First-principles data

formula; space group; system; theory; remark; result; experimental value
silicon strontium titanium oxynitride glass (Si0.64Sr0.29Ti0.07O1.041N0.446); -; -; a learned potential; -; "density 3.285 g/cm³; number density 70.657 atoms/nm³; mean coordination of the cations 4.917"; -
MgSnTe2; R-3m; -; r2SCAN+rVV10; -; "interband ε2 (0.5 eV) 0.00; interband ε2 (0.75 eV) 0.00; interband ε2 (1 eV) 0.04; interband ε2 (1.25 eV) 0.29; interband ε2 (1.5 eV) 1.3; interband ε2 (2 eV) 12"; -
BaSr2MnSe4; Cmcm; -; r2SCAN; -; "mean field temperature 132 K; Curie Weiss temperature -152 K; magnon bandwidth 15 meV"; -
Sc3C2F; Immm; -; r2SCAN; -; "states at the Fermi level per eV per atom of its element (Sc 3d) 0.030; states at the Fermi level per eV per atom of its element (C 2p) 0.024; states at the Fermi level per eV per atom of its element (F 2p) 0.001"; -
Ca2Bi; I4/mmm; mobile holes (h⁺); r2SCAN+SOC; The undoped crystal's own electrons and holes change the coefficient by 10 μV/K or more up to 10¹⁹ per cm³ at 300 K, up to 10²⁰ at 600 K and up to 10²¹ at 900 K, and the second set's often at heavier doping and lower temperature too. Those values, of which some even have their sign reversed, hang on the gap, and on giving electrons and holes the same relaxation time. r2SCAN usually makes a gap too narrow. HSE06 gives these bands a gap of 0.44 eV; "Seebeck coefficient at 900 K (doping 1e+18 per cm³) -101 μV/K; Seebeck coefficient at 900 K (doping 1e+19 per cm³) -99 μV/K; Seebeck coefficient at 900 K (doping 1e+20 per cm³) -69 μV/K; Seebeck coefficient at 900 K (doping 1e+21 per cm³) 102 μV/K"; -
Cu7Te4; P-3m1; -; r2SCAN; -; states at Fermi level with spin-orbit coupling 0.25 per eV per atom; -
defect chalcopyrite manganese gallium sulfide; -; -; r2SCAN; -; "gap slope with pressure -17.3 meV/GPa; computed gap slope with log volume 0.77 eV; log moment slope with log volume 0.05; hydrostatic bulk modulus 44.3 GPa"; -
orthorhombic barium metagermanate(001); -; O-terminated, with Ba beneath, from the bulk band edges; HSE06; -; surface electron affinity 1.09 eV; -
magnesium boronitride; P4/mmm; uniaxial [001] strain of -2.4%; DD-r2SCANH; -; computed smallest direct gap 1.787 eV; -
NiGaCr4Se8; F-43m; -; r2SCAN; -; "mean spins with what they induce (Ni) 1.06 μB; mean spins with what they induce (Cr) 2.99 μB"; -
La4NiB14; P4/mnc; -; r2SCAN; -; "mean Bader basin volume (La) 18.6 Å³; mean Bader basin volume (Ni) 11.2 Å³; mean Bader basin volume (B) 9.7 Å³"; -
CeAg3Cl8; R-3m; -; HSE06; -; "sizes of the largest moments within atomic spheres (Ag) 0.19 μB; sizes of the largest moments within atomic spheres (Cl) 0.17 μB"; -
C6H6O5S; P2_1/c; -; r2SCAN+rVV10; -; "energy above hull 269 meV/atom; cohesive energy 4.81 eV/atom; density 1.70 g/cm³"; -
BaCaMg4Bi4; Cmme; -; HSE06; -; volume 31.0 Å³/atom; -
SrY2Ag; P4mm; -; r2SCAN; -; "permittivity at 633 nm (ε1) -2.0; permittivity at 633 nm (ε2) 15"; -
elemental manganese; P6_3/mmc; -; PBEsol+DMFT; -; "largest lasting moment of a d shell in the paramagnet 0.416 μB; largest instantaneous moment of a d shell 2.061 μB; mass enhancement of the quasiparticles 1.534"; -
K2ZnSiTe4; I-42m; -; r2SCAN+rVV10; -; formation energy -0.73 eV/atom; -
Pd7ZnP2Te2; I4/mmm; -; r2SCAN; -; "plasma frequency 4.44 eV; rms Fermi velocity 5.67 ×10⁵ m/s; resistivity times mean free path 15.7 ×10⁻¹⁶ Ω m²; lowest plasma frequency 2.75 eV; highest plasma frequency 5.08 eV; resistivity times mean free path along best axis 12.6 ×10⁻¹⁶ Ω m²"; -
LaCuNb2O7Cl; P4/mmm; -; r2SCAN+U; -; "field gradient Vzz (La) 3.70 ×10²¹ V/m²; field gradient's asymmetry (La) 0.00; quadrupole coupling size (La) 18.4 MHz; highest NQR line (La) 3.95 MHz; field gradient Vzz (Cu) 12.2 ×10²¹ V/m²; field gradient's asymmetry (Cu) 0.02"; -
C26H19N3O6; C2; -; r2SCAN+rVV10; -; volume 9.9 Å³/atom; -
Sc2AuAl3; R-3m; -; r2SCAN; -; "nearest neighbours (Au–Al) 2.65 Å; nearest neighbours (Sc–Al) 3.11 Å"; -
cadmium tin diphosphide chalcopyrite; -; -; r2SCANh; -; "computed least direct gap 1.28 eV; computed band gap with spin-orbit coupling 1.28 eV; density 4.80 g/cm³; energy above competing phases -27 meV/atom"; band gap = 1.17 eV, density = 4.853 g/cm³ (chalcopyrite, X-ray)
C7H6BrNO; P2_12_12_1; -; r2SCAN+rVV10; -; "electron density of states mass 9.2 m_e; effective density of conduction states at 300 K 7e+20 per cm³; distance to the next conduction band 0.00 eV; hole mass 2.2 m_e; hole density of states mass 3.5 m_e; effective density of valence states at 300 K 1.6e+20 per cm³"; -
HfNi2Te3(001); C2/m; 7.1 Å thin film; r2SCAN; -; work function 4.77 eV; -